First-principles data

[PBEsol with the coupling to phonons] Be₃Cu₂Pt (R3m): electronic specific heat coefficient γ = 6.89 mJ/(mol K²)
[PBEsol, for the best-conducting or the mean polarisation] Hf₃CaS₆ (C2/m), wavelength: 633, thickness: 10: lowest plasmon energy ħω_p (highest-conductivity or averaged polarization) = 1.56 eV
[r²SCAN] HfCa₂NF₅ (Imm2): computed bandgap = 3.54 eV
[PBEsol] NaYS2 (R-3m), at 1 GPa: G_Hill = 33.97 GPa, E_Hill = 84.08 GPa, elastic tensor component C11 = 117.9 GPa, elastic tensor component C12 = 32.06 GPa, elastic tensor component C13 = 29.71 GPa
[r2SCAN+rVV10] Cs2HgPdCl6 (I4/mmm): total magnetic moment per atom = 0.00 μ_B/atom
[r²SCAN] AlNbTiC (P6̄m2): B_0 = 170 GPa [expt.: AlNbTiC (alloy, P63/mmc): bulk modulus = 183 GPa (synchrotron XRD in diamond anvil cell)]
[r²SCAN] Mo₂TaTi (P4mm): ΔH_f = -0.08 eV/atom
[LDA] Na3NiGe3 (Cmcm): total magnetic moment per atom = 0.00 μ_B/atom
[PBEsol] anti-NiAs-type NbN: B_0 = 343 GPa [expt.: NbN (hexagonal epsilon-NbN, P63/mmc): bulk modulus = 360 GPa (powder, synchrotron XRD in diamond-anvil cell)]
[r²SCAN] GaLiSiTe₄ (I4̄): crystal density = 4.55 g/cm3, formation energy ΔE_cp relative to the most competing phases = 6 meV/atom, E_coh per atom = 3.06 eV/atom
[r²SCAN] Be₂NiCo (P4/mmm): B_0 = 208 GPa
[PBE] MoCuRb₂F₆ (Fm3̄m): ΔH_f = -2.21 eV/atom